Computed values

At the N12 level, Pd₃Si₄ in C2/m shows a density of states within about 0.2 eV of the Fermi level of 0.339 states/eV per atom.
According to r2SCAN, InNbB₂O₆ in Pmn2₁ has a calculated least direct gap of 2.66 eV.
At the HSE12 level, Sc₅FeZn₄ in P4/mmm shows a density of states within about 0.2 eV of the Fermi level of 0.410 states/eV per atom.
According to r2SCAN, YScAu₆ in Pmm2 has an elastic constant (C44) of 48.7 GPa, an elastic constant (C55) of 26.7 GPa and an elastic constant (C66) of 30.9 GPa.
At the r2SCAN level, Y₆CuZn₅ in Immm shows an electrons per atom (filled shells, Y 4d) of 2.5, a band centre from the Fermi level (filled shells, Y 4d) of -1.80 eV, an electrons per atom (filled shells, Cu 3d) of 9.7, a band centre from the Fermi level (filled shells, Cu 3d) of -3.08 eV, an electrons per atom (filled shells, Zn 3d) of 9.9 and a band centre from the Fermi level (filled shells, Zn 3d) of -7.23 eV.
At the r2SCAN level, Ir-193 Moessbauer spectrometry of Zr₈FeIr₃ in C222 shows a mean isomer shift against Ir metal of 2.48 mm/s.
At the r2SCAN level, Mg₃PdO₂(BO₃)₂ in C2/m shows a rms displacement along one axis at 298 K (Mg) of 0.071 Å, a rms displacement along one axis at 298 K (Pd) of 0.051 Å, a rms displacement along one axis at 298 K (B) of 0.065 Å and a rms displacement along one axis at 298 K (O) of 0.071 Å.
According to HSE06, PbCdF₄ in P4/mmm (at 5 GPa) has a change in volume of -5.065 %.
According to r2SCAN+rVV10, La₅RhSb₂ in Pnma has a net spin moment (with spin-orbit coupling) of 0.18 μB per formula unit.
According to r2SCAN+rVV10, C₇H₂F₅NO in P2₁/c has an energy above hull of 276 meV/atom, a cohesive energy of 5.18 eV/atom and a density of 2.00 g/cm³.
At the r2SCAN+U+rVV10 level, NaW₂O₂Br₆ in Imm2 shows a mean Bader charge (Na) of 0.89 e, a mean Bader charge (W) of 2.25 e, a mean Bader charge (O) of -1.12 e and a mean Bader charge (Br) of -0.53 e.
At the HSE06+D3 level, chalcopyrite CdSnP₂ shows a magnetic moment of 0.00 μB per atom.
At the r2SCAN+U level, Cu₃CdTc₄O₁₂ in Im3̄ (remark: the magnetic order is undecided) shows a largest atomic moment of 1.50 μB and a magnetisation of 0.00 T.
According to r2SCAN, CaCuScSeS₂ in Cmcm has a field gradient Vzz (Ca) of -1.33 ×10²¹ V/m², a field gradient's asymmetry (Ca) of 0.98, a quadrupole coupling size (Ca) of 1.31 MHz, a highest NQR line (Ca) of 0.252 MHz, a field gradient Vzz (Cu) of 2.23 ×10²¹ V/m² and a field gradient's asymmetry (Cu) of 0.41.
At the r2SCAN level, Y₄CoSn in C2/c shows a mean Bader basin volume (Y) of 21.9 Å³, a mean Bader basin volume (Co) of 29.5 Å³ and a mean Bader basin volume (Sn) of 46.5 Å³.
At the r2SCAN level, Mo₂CrB₂ in Immm shows an absorption of a small sphere in water (400 to 700 nm) of 12 μm²/μm³ and an absorption of a small sphere in water (700 to 1350 nm) of 4.3 μm²/μm³.
According to r2SCAN+rVV10, Tl₂TiBrCl₅ in I4mm has a mean Bader charge (Tl) of 0.80 e, a mean Bader charge (Ti) of 2.08 e, a mean Bader charge (Br) of -0.56 e and a mean Bader charge (Cl) of -0.62 e.
According to HSE06, KBeGaCl₄ in P2₁/m has a calculated band gap of 5.16 eV.
At the r2SCAN level, TmMgAu₂ in Fm3̄m shows a bulk modulus of 99 GPa.
According to r2SCAN+rVV10, Ca₂RuO₄ in Pbca has a volume of 12.4 Å³ per atom. As measured, it has a volume of 12.69 Å³/atom (diffraction).
At the r2SCAN+U level, Sc₃CrO₆ in R3̄ shows an electron effective mass of 3.80 electron masses.
According to WC, pyrochlore La₂Sn₂O₇ has an electron effective mass of 0.32 electron masses.
According to HSE06, a Hᵢ center in Ti₂Ni₂GaSb in I4̄2d has a transition level above valence band (+1/0) of 0.70 eV and a transition level below conduction band (+1/0) of 0.01 eV.
According to r2SCAN, AgPdSe2 in R3m has an absorption of a small sphere in water (400 to 700 nm) of 28 μm²/μm³ and an absorption of a small sphere in water (700 to 1350 nm) of 9.0 μm²/μm³.